Calculated properties

Compound  Space group  Case  Theory  Remark  Calculated bandgap [eV]  experiment
Bi<sub>14</sub>MoO<sub>24</sub>  I4/m  -  hybrid DFT (HSE06)  -  0.61  -
Ag<sub>4</sub>PtSe<sub>3</sub>  P-1  no spin  r²SCAN+rVV10  -  0.00  -
VRhSn  F-43m  -  QSGW  -  0.87  -
Ca<sub>2</sub>PF  Pmmn  -  GW (G0W0@HSE06)  -  2.63  -
MgTe  F-43m  +2% uniaxial strain along [001], other dimensions held  GW (G0W0@r²SCAN)  -  3.90  unstrained MgTe (F-43m): band gap 3.5 eV (quoted in the Experimental column of Table 1)
SmMoO<sub>4</sub>Cl  C2/m  -  hybrid DFT (HSE06)  4f levels left out  3.92  -
Mg<sub>2</sub>ZnCd<sub>3</sub>Se<sub>3</sub>Te<sub>3</sub>  Cm  -  HSE12  -  1.77  -
ScNbC2  P63/mmc  -  hybrid DFT (HSE06)  -  0.00  -
Ta2CN  Cmc21  -  hybrid DFT (HSE06)  -  0.00  -
CaLaAgSn  F-43m  -  hybrid DFT (HSE06)  -  0.00  -
NiCuAl<sub>2</sub>  R3m  -  HISS  -  0.00  -
Sr<sub>3</sub>Pd<sub>3</sub>Al<sub>2</sub>  Pnma  -  DFT (r2SCAN)  -  0.00  -
C<sub>4</sub>H<sub>24</sub>Cl<sub>2</sub>N<sub>8</sub>NiO<sub>8</sub>Se<sub>4</sub>  P-1  on the lattice of C4H24Cl2N8NiO8S4  r²SCAN+rVV10  -  2.21  -
Ti<sub>3</sub>MoN<sub>4</sub>  P-6m2  -  DFT (LDA)  -  0.00  -
zircon-type LaVO<sub>4</sub>  -  -  hybrid DFT (HSE06)  -  4.65  LaVO4 (monoclinic monazite, P21/c): band gap 3.5 eV (powder)
Gd(TeO<sub>3</sub>)F  P2<sub>1</sub>/m  -  hybrid DFT (HSE06)  -  4.48  -
Na<sub>2</sub>LiTaS<sub>4</sub>  P-42m  +2% uniaxial strain along [100], other dimensions held  rSCAN  -  3.49  -
Ca<sub>2</sub>MgY  P4mm  -  TPSS  -  0.00  -
Ba<sub>2</sub>ZnSbP  P2<sub>1</sub>/m  -  hybrid DFT (HSE06)  -  0.95  -
2H-WS<sub>2</sub>  -  +2.4% shear strain between [1-100] and [0001]  HSE06+D3  -  1.68  unstrained WS2 (2H, P63/mmc): band gap 1.35 eV
Co<sub>3</sub>AgCu<sub>2</sub>  P3m1  -  DFT (r2SCAN)  -  0.00  -
CoPdCu<sub>2</sub>N  P4/mmm  -3% biaxial strain in the (001) plane  DFT (PBEsol)  -  0.00  -
TaPt  Pmma  +1% uniaxial strain along [001]  hybrid DFT (HSE06)  -  0.00  unstrained TaPt (phase not stated): band gap 0 eV (a metal, no gap)
Mn(H2PO4)2·4H2O  P-1  -  r²SCAN+U+rVV10  -  4.28  -
Pt<sub>3</sub>SnBi<sub>2</sub>  Cmcm  -  DFT (r2SCAN)  -  0.00  -
La3Ni7Cu2  C2/m  (100) surface, 4.1 Å film  DFT (r2SCAN)  -  0.00  -
MgB<sub>12</sub>H<sub>12</sub>  Cc  -  hybrid DFT (HSE06)  -  5.98  -
orthorhombic CaVO3  Pnma  -  HSEsol  -  0.00  -
SnMoSe<sub>5</sub>  C2  -  r²SCAN+rVV10  -  0.80  -
ScInAl<sub>2</sub>N<sub>4</sub>  P-4m2  -1.2% biaxial strain in the (100) plane  DSH  -  3.47  -
K<sub>2</sub>OsO<sub>4</sub>  C2/m  -  hybrid DFT (HSE06)  -  2.44  -
FeSn<sub>4</sub>  P4/mcc  (101) slab, 4.2 Å film  hybrid DFT (HSE06)  -  0.00  -